Simulation summary

Task: estimate the GGA-PBEsol result for orthorhombic Ba2Se3 (space group Cmc21).
Answer: volume 31 Å³ per atom

Task: estimate the HSE12 result for tetragonal LaScOs (space group P4/nmm).
Answer: volume 23 Å³ per atom

Q: What does r²SCAN give for rhombohedral Sr3YIr8 (space group R3m)?
A: The volume is 19 Å³ per atom.

Q: What does r²SCAN give for YNiRuB2 (space group I-4m2)?
A: The volume is 13 Å³ per atom.

Q: What does r²SCAN+U give for monoclinic Bi2CoTiO6 (space group P21/c)?
A: The volume is 12 Å³ per atom.

Q: What does DFT-LDA give for ZrSn2S2Se4 (space group P3m1) (-2.4% uniaxial strain along [0001])?
A: The volume is 23 Å³ per atom.

Q: What does r²SCAN give for orthorhombic La4CoNi3 (space group Pmm2)?
A: The volume is 23 Å³ per atom.

Task: estimate the HSEsol result for inyoite (CaB3O3(OH)5·4H2O).
Answer: volume 8 Å³ per atom

Q: What does r²SCAN give for hexagonal Sr2Rh9B6 (space group P6/mmm)?
A: The volume is 14 Å³ per atom.

Task: estimate the rev-vdW-DF2 result for Sn2Ge2SeTe3 (space group Pm) (+0.8% uniaxial strain along [010]).
Answer: volume 29 Å³ per atom

Q: What does GGA-PBEsol give for tetragonal CoNiZn2 (space group I4/mmm)?
A: The volume is 11 Å³ per atom.

Task: estimate the r²SCAN+rVV10 result for monoclinic CaHPO3·H2O (space group P21/c).
Answer: volume 10 Å³ per atom
In the lab, CaHPO3·H2O (P21/c) shows a volume of 10.77 Å³/atom (diffraction).